Computed values

- CS2 (Cmce), at 3 GPa: HSE06+D3(BJ) (remark: doubtful) electron effective mass 0.93 m₀
- C5H5FIN (P2_1/m, monoclinic), at 4.5 GPa: rVV10 electron effective mass 1.09 m₀
- SrLaMgNbO6 (I-4): r²SCAN electron effective mass 1.90 m₀
- Ruddlesden-Popper Rb3Cd2Cl7: r²SCAN electron effective mass 0.45 m₀
- PbPt(SO4)2 (C2/m, monoclinic): r²SCAN electron effective mass 2.00 m₀
- Li2MgGeS4 (Pmn2_1, orthorhombic): r²SCAN electron effective mass 0.84 m₀
- CsKTeSe (P3m1, trigonal), +2.4% uniaxial strain along [11-20], other dimensions held: HSE06 electron effective mass 0.36 m₀
- bismuth(III) azide (P-1, triclinic): r2SCAN+rVV10 electron effective mass 1.20 m₀
- PbPdPaSe3 (P21/m): r2SCAN+rVV10 electron effective mass 1.40 m₀
- Rb3EuSb2O6 (P-3m1, trigonal): r²SCAN electron effective mass 6.60 m₀
- Na3PO3S (R3c): r²SCAN electron effective mass 0.43 m₀
- lanthanum orthotantalate (Cmc2_1, orthorhombic), -1.5% uniaxial strain along [100]: PBEsol (remark: doubtful) electron effective mass 1.22 m₀
- cubic perovskite CsHgF3: r²SCAN electron effective mass 0.36 m₀
- LaYPdSe3 (P2_1/m, monoclinic): r²SCAN electron effective mass 0.41 m₀
- RbCuPaSe3 (Cmcm, orthorhombic): r2SCAN+rVV10 electron effective mass 6.00 m₀
- MgCdSn2P4 (I-4): PBEsol electron effective mass 0.09 m₀
- Cs4P2Se6·4H2O (Pnnm, orthorhombic): r²SCAN electron effective mass 0.67 m₀
- Ra2Ca2P2O (I4/mmm): r2SCAN+rVV10 electron effective mass 0.32 m₀
- C4H4BrCu3N6 (P-1): r2SCAN+rVV10 electron effective mass 2.10 m₀
- strontium monoaluminate (Fd-3m, cubic): LDA electron effective mass 0.34 m₀
- AgReCl6 (C2/m, monoclinic): r2SCAN+rVV10 electron effective mass 11.00 m₀
- Cs4Ga2H8ClF (I4/mmm, tetragonal): vdW-DF3-opt1 electron effective mass 0.48 m₀
- C6H4N2O2S3 (P2_1/c, monoclinic): r2SCAN+rVV10 electron effective mass 7.10 m₀
- GaSiO3 (P-31m, trigonal): HSE06 with spin-orbit coupling where it matters, over all directions electron effective mass 0.42 m₀
- elemental silicon (Imma, orthorhombic): r²SCAN electron effective mass 0.32 m₀; vs measured: Si (Fd-3m): electron mass 0.26 mₑ (a conductivity mass)
- Li2ScInO4 (P2/m, monoclinic): r²SCAN electron effective mass 0.48 m₀
- thallium(I) hexafluoroantimonate (R-3, rhombohedral): LDA electron effective mass 1.22 m₀
- SbAsN6 (R3): r²SCAN electron effective mass 3.46 m₀
- ReBr2Cl2 (C2/m, monoclinic): r2SCAN+rVV10 electron effective mass 2.40 m₀
- Sr4SiP4 (P-43n, cubic): r2SCAN+rVV10 electron effective mass 1.10 m₀
- AgAlC4P2N2 (Cmm2, orthorhombic): AM05 electron effective mass 1.85 m₀
- NaAgCaCl4 (Imma): r2SCAN+rVV10 electron effective mass 0.44 m₀